Calculated properties

r2SCAN gives pyrite-type MnSe2 [Pa-3] a K$_0$ of 56 GPa. Experiment gives it a bulk modulus of 56.1 GPa (powder, synchrotron X-ray diffraction in a diamond-anvil cell).

r2SCAN gives Pd1 V8 [I4/mmm] (under an applied pressure of 4.5 GPa) a DOS within ~0.2 eV of E$_F$ of 0.980 states/eV per atom.